DFT results

According to r2SCAN, Cs2PbGeO4 (Pmmn) has a cell volume per atom of 21 Å³/atom. According to r²SCAN+rVV10, C11H8O3 (P-1) has a cell volume per atom of 9 Å³/atom. In experiments on C11H8O3 (P-1), the volume is 9.92 Å³/atom (273 K, diffraction). According to r²SCAN+rVV10, AlRhSe3 (R3m) has a cell volume per atom of 22 Å³/atom. According to r2SCAN, Ca3Rh8B6 (Fmmm) has a cell volume per atom of 13 Å³/atom. Measurements on it find a volume of 13.37 Å³/atom (diffraction). According to r2SCAN, Ti5Al (Cmmm) has a cell volume per atom of 17 Å³/atom. At the r2SCAN level, ZrNi2Be3 (Cmmm) shows a cell volume per atom of 11 Å³/atom. At the r2SCAN level, ZrAuF6 (Fm-3m) (remark: doubtful) shows a cell volume per atom of 19 Å³/atom. At the SG4 level, LaCuGa3 (Fmm2) shows a cell volume per atom of 19 Å³/atom. Experiment gives LaCuGa3 (I4mm) a volume of 19.17 Å³/atom (293 K, diffraction). According to r2SCAN, PbHgTi2O6 (C2/c) has a cell volume per atom of 16 Å³/atom. According to PET-MAD-S 1.6 (machine-learned potential), Ba3IrC3N3 (P63/m) has a cell volume per atom of 22 Å³/atom. According to r²SCAN+rVV10, C16H15N3O2 (P-1) has a cell volume per atom of 9 Å³/atom. At the r2SCAN level, Zr2Mn3Ru (P63/mmc) shows a cell volume per atom of 16 Å³/atom. At the r2SCAN level, Ti2TaNi (P4/mmm) shows a cell volume per atom of 16 Å³/atom. According to r2SCAN, La5Ni4 (C2/m) has a cell volume per atom of 25 Å³/atom. At the r2SCAN level, Ta4V2FeRu (P4/mmm) ((1+1) SL) shows a cell volume per atom of 15 Å³/atom. At the r²SCAN+rVV10 level, RaSr3Cl8 (I4/mmm) shows a cell volume per atom of 30 Å³/atom.